Ca5Pb3(10-11) surface (#193), 13.0 Å film; HSE06; theoretical bandgap: 0.0 eV
PdCu2Ag (#123); HSE12s; theoretical bandgap: 0.0 eV
pyrite-type MgTe2; HSE06; theoretical bandgap: 1.9 eV
CdPbCu4O6 (#25), on the lattice of CaCdCu4O6; LDA; theoretical bandgap: 0.0 eV
GeSi5C6 (P31m); MS2; theoretical bandgap: 2.7 eV
Pb3HfO8 (#3); HSE06; theoretical bandgap: 1.7 eV
Ag3AsS4 (#121); GW (G₀W₀@PBEsol); theoretical bandgap: 1.2 eV
C15H14BrN3O2S (#2); HSE06; theoretical bandgap: 3.1 eV
BaMnCl4 (#141); HSE06; theoretical bandgap: 5.8 eV
YScMg6 (#123); r2SCAN; theoretical bandgap: 0.0 eV
CaPdAu2 (#166); HSE06; theoretical bandgap: 0.0 eV
Rb2ZrCl8 (C2/m); HSE06; theoretical bandgap: 4.2 eV
LaPd2Si2 (I4/mmm); r2SCAN; theoretical bandgap: 0.0 eV; vs lab value: band gap 0 eV (a metal, no gap)
HfTiIr2Ni4Ge4 (I4mm); HSE06; theoretical bandgap: 0.0 eV
hcp In (#194); HSE12s+SOC; theoretical bandgap: 0.0 eV; vs lab value: In (phase not stated): band gap 0 eV (a metal, no gap)
TiV3C2As2 (#156); r2SCAN; theoretical bandgap: 0.0 eV
La3Sc2Ga3O12 garnet; HSE06; theoretical bandgap: 5.0 eV
VFeGaC (P-3m1); HSE06; theoretical bandgap: 0.0 eV
Ba4PtO (#63); HSE06; theoretical bandgap: 0.0 eV
Cd2SeTe (#122); HSE06; theoretical bandgap: 1.5 eV
tellurite (TeO2); HSE06+D3; theoretical bandgap: 3.4 eV; vs lab value: optical gap 3.7 eV (optical absorption)
TaVGa (#74), +1% biaxial strain in the (100) plane; PBEsol; theoretical bandgap: 0.0 eV
AgF2 (#14), +0.5% biaxial strain in the (001) plane; HSE06; theoretical bandgap: 0.0 eV; vs lab value: unstrained AgF2 (alpha-AgF2, Pbca): band gap 2.2 eV (ceramic, spectroscopic ellipsometry)
Na3Er2BiTe6 (C2/m); HSE06 (remark: 4f levels left out); theoretical bandgap: 2.6 eV